GaAlBAs3 (space group P3m1), +1% biaxial strain in the (11-20) plane; DFT (PBEsol); atomic volume 20.0 Å^3/atom
tetragonal Al1 Mo1 Nb1 Rh1 (space group P4mm, No. 99); PET-OMat-S (machine-learned potential) (remark: doubtful: the cell is unstable against strain in DFT); elastic stiffness constant C11 216.9 GPa; elastic stiffness constant C12 186.6 GPa; elastic stiffness constant C13 143.7 GPa; elastic stiffness constant C33 286.5 GPa; elastic stiffness constant C44 -61.71 GPa
Hf1 O4 Zr1 (space group P2_1/m, No. 11); DFT (PBEsol); formation energy -3.59 eV per atom
Mo4O11I2 (space group C2); r2SCAN+rVV10; mass density 4.59 g/cm^3; cohesive energy (E_coh) 5.24 eV per atom
BaAu2P4 (space group Fddd); DFT (r2SCAN); mass density 6.67 g/cm^3; ΔE vs. competing phases -40 meV/atom; cohesive energy (E_coh) 3.79 eV per atom
orthorhombic As1 Tc1 (space group Pnma, No. 62); DFT (r2SCAN); transport spin polarization (negative if minority spins dominate) 0.0 %; ωp,min over all directions 2.63 eV; max. eigenvalue of the ωp tensor 3.78 eV; resistivity–mean free path product 13.6 10⁻¹⁶ Ω m²; (ρλ)_min (best transport axis) 9.5 10⁻¹⁶ Ω m²; resistivity times electron mean free path along the axis where the product is largest 20.4 10⁻¹⁶ Ω m²
face-centered cubic Pt; DFT (PBEsol); elastic stiffness constant C44 74.83 GPa; Drude plasma energy ħω_p averaged over directions 8.895 eV; bulk resistivity × MFP, directional mean 3.456 10⁻¹⁶ Ω m²; Poisson's ratio (Hill) 0.396; longitudinal sound velocity vl (polycrystalline) 4.171 km/s; polycrystalline transverse sound velocity 1.735 km/s [lab value: C44 = 77 GPa (extrapolated to 0 K), plasma energy = 6.6 eV (300 K, infrared Drude fit), Poisson's ratio = 0.38 (293 K), longitudinal speed of sound = 3.96 km/s (298 K), transverse speed of sound = 1730 m/s (293 K)]
orthorhombic Ac2 Mg1 O6 V1 (space group Pmna, No. 53); PBE+U; computed band gap 1.52 eV
ceria (CeO2) (space group Fm-3m); r2SCAN+rVV10; mass density 7.17 g/cm^3; cohesive energy (E_coh) 7.12 eV per atom [lab value: density = 7.3 g/cm³ (cubic)]
orthorhombic Au2 Ba1 O4 (space group Cmmm, No. 65); DFT (r2SCAN); ε(0) 9.0
orthorhombic K2 P2 Pt1 (space group Cmcm, No. 63); DFT (r2SCAN); atomic volume 27.3 Å^3/atom
tetragonal Ga3 Ti1 (space group P4/mmm, No. 123), lattice fixed to that of TiAl3; DFT (PBEsol); N(E) within ~0.2 eV of EF 0.643 states/eV per atom; average Fermi velocity 4.608 10⁵ m/s; Drude plasma energy ħω_p averaged over directions 5.273 eV; ħω_p,ab 5.375 eV; Drude plasma frequency for light polarized along c 5.061 eV; bulk resistivity × MFP, directional mean 10.05 10⁻¹⁶ Ω m²
hexagonal WC; DFT (PBEsol) (remark: without LO-TO splitting); ω_max(Γ) 623 1/cm
trigonal C1 Nb2 (space group P-3m1, No. 164), at p = 3 GPa; DFT-LDA; N(E) within ~0.2 eV of EF 0.512 states/eV per atom; average Fermi velocity 3.131 10⁵ m/s
rhombohedral F6 Hg1 Mg1 Rb2 (space group R-3m, No. 166); DFT (r2SCAN); magnetic moment per atom 0.00 μB per atom
cubic Ni1 S4 V2 (space group Fd-3m, No. 227); DFT (r2SCAN); ΔE vs. competing phases 35 meV/atom; D(EF) 0.80 per eV per atom
trigonal Hg1 Mg1 Te3 Zn1 (space group P3m1, No. 156); DFT (PBEsol); cell parameter a 4.476 angstrom; c-axis lattice parameter 11.04 angstrom; mass density 5.837 g/cm^3; average nearest-neighbor distance 2.720 angstrom
monoclinic Ge4 Mo3 U2 (space group P2_1/c, No. 14), hydrogen interstitial (H(i)); DFT (r2SCAN); binding energy of a single interstitial H atom 0.00 eV; relaxation volume of one H interstitial 1.8 Å^3; change in total magnetic moment of the cell on adding one H atom -0.57 μB
tetragonal O2 Sn1 Th2 (space group I4/mmm, No. 139); DFT (PBEsol); magnetic moment per atom 0.00 μB per atom
monoclinic Cl5 Mo1 Nb1 O3 (space group Cm, No. 8); r2SCAN+rVV10; magnetic moment per atom 0.00 μB per atom
rhombohedral Cu4 K1 Te4 (space group R-3m, No. 166); DFT (r2SCAN); mass density 5.25 g/cm^3; ΔE vs. competing phases 7 meV/atom; cohesive energy (E_coh) 3.14 eV per atom; D(EF) 0.43 per eV per atom
Te2SeO7 (space group P-1); r2SCAN+D4; ε(0) 10.1
orthorhombic Mn1 Ni1 Re2 Si2 (space group Cmcm, No. 63), NM calculation; DFT (r2SCAN); formation energy -0.21 eV per atom
cubic ReO3 (space group Pm-3m), -2% biaxial strain in the (111) plane; SevenNet-0 (machine-learned potential); elastic strain energy 10.79 meV/atom; mean in-plane stress σ∥ (positive = tensile) -6.402 GPa
orthorhombic Fe2 Sc1 Sn2 (space group Pbcm, No. 57); DFT (PBE); mass density 7.36 g/cm^3; ΔE vs. competing phases 144 meV/atom; cohesive energy (E_coh) 4.20 eV per atom
cubic As1 Li1 Mg1 Rh1 (space group F-43m, No. 216); DFT (PBEsol); computed band gap 0.00 eV
CsCr2F6 (space group Imma); DFT (r2SCAN); min(E_non-FM) − EFM 6.9 meV per magnetic atom
Al displaced from its lattice site in AlN; DFT (PBEsol); E_f(FP) 10.1 eV
InBSb2 (space group R3m), at 1.5 GPa; AM05 (remark: doubtful); average Fermi velocity 4.726 10⁵ m/s
tetragonal Ba2 Bi1 (space group I4/mmm, No. 139); a learned potential, which relaxed it where DFT didn't; V (MLIP-relaxed) 47.92 Å^3/atom; formation energy ΔEf predicted by a machine-learned interatomic potential (MLIP) for its own relaxed structure -0.763 eV per atom; ΔE_hull from MLFF-only structural relaxation 190 meV/atom
SrMg (space group Pm-3m); PBEsol with the coupling to phonons; Sommerfeld constant γ 5.88 mJ/(mol K²)
tetragonal Hf2 Te2 V1 (space group I4/mmm, No. 139); r2SCAN+rVV10; computed band gap 0.00 eV